Computed values

Q: What does HSE06 with spin-orbit coupling give for La2SeS2 (space group Pnma)?
A: The theoretical E_gap is 1.58 eV.

Q: What does DFT (r2SCAN) give for TlAgI2 (space group I4/mcm)?
A: The theoretical E_gap is 1.92 eV.

Task: estimate the r2SCAN+D3(BJ) result for MgGeN2 (space group P3m1) (+1.5% biaxial strain in the (0001) plane, other dimensions held).
Answer: theoretical E_gap 0.44 eV
In experiments on MgGeN2 (Pna21), the band gap is 4.28 eV (film, optical transmittance).

Task: estimate the DFT-PBEsol result for InNaSe2 (space group I4/mcm).
Answer: theoretical E_gap 1.23 eV

Task: estimate the an optimally tuned hybrid result for MgF2·5H2O (space group P-1).
Answer: theoretical E_gap 10.64 eV

Task: estimate the HSE06+D3 result for Sb2Se3 (space group P-3m1).
Answer: theoretical E_gap 0.22 eV
As measured, Sb2Se3 (orthorhombic, Pnma) has a band gap of 1.2 eV.

Q: What does hybrid DFT (HSE06) give for CsSbS2 (space group C2/c)?
A: The theoretical E_gap is 2.62 eV.

Task: estimate the hybrid DFT (HSE06) result for ZrTiTe2 (space group P-6m2).
Answer: theoretical E_gap 0.00 eV

Q: What does DFT-PBE give for Ge5Si3 (space group R3m)?
A: The theoretical E_gap is 0.52 eV.

Task: estimate the hybrid DFT (HSE06) result for KNa(BH4)2 (space group R-3m).
Answer: theoretical E_gap 7.19 eV

Task: estimate the PW91 result for the (001) surface plane of FeSi-type MnSi (4.5 Å thick film).
Answer: theoretical E_gap 0.00 eV
Experimentally, bulk MnSi (P213) has a band gap of 0 eV (a metal, no gap).

Task: estimate the HSE06@PBE result for Mg2GeO4 (space group Fd-3m) (+1.5% biaxial strain in the (001) plane).
Answer: theoretical E_gap 4.98 eV
As measured, Mg2GeO4 (spinel, Fd-3m) has an optical gap of 5.1 eV (film, spectroscopic ellipsometry).

Q: What does DFT-PBE give for CuAl (space group P-6m2) (+1% [1-100] uniaxial strain)?
A: The theoretical E_gap is 0.00 eV.
In experiments on unstrained CuAl (body-centered orthorhombic), the band gap is 0 eV (metallic, no gap).

Q: What does HSEsol give for beta-HfNBr (space group R-3m)?
A: The theoretical E_gap is 2.72 eV.

Task: estimate the DFT (r2SCAN) result for HfZrB2 (space group R3m).
Answer: theoretical E_gap 0.00 eV

Task: estimate the hybrid DFT (HSE06) result for VAuCs2S4 (space group Fddd).
Answer: theoretical E_gap 2.21 eV